Computed values

- CdInAlSe3Te (P1), uniaxially strained by +3.6% along [100]: HISS calculated band gap 2.5 eV
- ScCoFeGe2 (I-4m2): HSE06 calculated band gap 0.0 eV
- CdInSbTe (R3m): r2SCANh calculated band gap 0.9 eV
- cotunnite-type PbBr2, using the r2SCAN-rVV10 relaxed structure: HSE06 calculated band gap 4.1 eV [expt.: band gap 4.23 eV (from exciton spectrum)]
- C15 NaPt2 (Fd-3m): HISS calculated band gap 0.0 eV
- BaLa2In2S7 (Pbam), geometry optimized with r2SCAN: LC-ωPBE calculated band gap 7.0 eV
- KGeWO5 (C2/c): HSE06 calculated band gap 1.0 eV
- ordered AlSb0.25P0.75 (Amm2): HLE17 calculated band gap 1.4 eV
- CdBrF (P2_1/m): HSE06 calculated band gap 3.8 eV
- (InxLa1−x)2O3 (x = 0.375) (Ia-3), randomly mixed alloy: HSE06 (remark: The cell didn't keep the structure that is given, since its atoms moved up to 0.9 Å from their sites, so its values are those of a distorted form) calculated band gap 3.9 eV
- Mg2ZnCdSe4 (Cm), under biaxial strain of +1% in the (010) plane: LDA calculated band gap 1.3 eV
- FeNi4Pt (Cmmm): HSE06 calculated band gap 0.0 eV
- Mg2LaAs2 (P-3m1), (0001) biaxial strain, ε∥ = +4.5%, ε⊥ = 0: mBEEF calculated band gap 0.0 eV
- RbSbTe2 (R-3m): HSE06 calculated band gap 1.2 eV
- MgGeBr4 (C2/m): HSE06 calculated band gap 3.3 eV
- AlSiAsO5 (C2/c): HSE06 calculated band gap 5.3 eV
- CdZn2Te3 (Cc): HSE06 calculated band gap 2.0 eV
- LuTi2Ga4 (I4/mmm), uniaxially strained by +1.2% along [001]: LDA calculated band gap 0.0 eV
- Ca2Pd6As3 (P-62m): r2SCAN calculated band gap 0.0 eV
- MgLa2Al (P4/mmm): HSE06 calculated band gap 0.0 eV
- chalcopyrite AgInSe2: HSE06 calculated band gap 1.0 eV [expt.: band gap 1.24 eV (chalcopyrite, direct)]
- MoTeSe (R3m): vdW-DF-cx calculated band gap 0.6 eV
- HfZrSe2Te2 (P-3m1), 2 + 2 superlattice: LAK calculated band gap 0.0 eV
- TiS2 (P6_3mc): r2SCAN+rVV10 calculated band gap 0.2 eV [expt.: TiS2 (CdI2 type, P-3m1): band gap 0.3 eV (single crystal)]
- ZnTaN2 (R3m): r2SCAN calculated band gap 0.0 eV
- hexagonal LiIO3(10-10) surface, t_film = 18.7 Å: vdW-DF-C09 calculated band gap 3.3 eV [expt.: bulk LiIO3 (P63): optical gap 4.0 eV (single crystal, approximate one-photon absorption edge)]
- In(OH)3 (R-3): HSE06 calculated band gap 4.6 eV [expt.: In(OH)3 (cubic, Im-3): band gap 4.99 eV (powder, UV-vis diffuse reflectance)]
- MnPd2Sn (Fm-3m): r2SCAN+rVV10 calculated band gap 0.0 eV
- Ba3Ag4Ge4 (Immm): r2SCAN calculated band gap 0.0 eV
- CuTaVS4 (Imma): HSE06 calculated band gap 0.0 eV
- ZnTeO3 (P2_1/c): HSE06 calculated band gap 3.8 eV
- β-MoGe2 (I4/mmm): r2SCAN+SOC calculated band gap 0.0 eV [expt.: MoGe2 (phase not stated): band gap 0 eV (metallic, no gap)]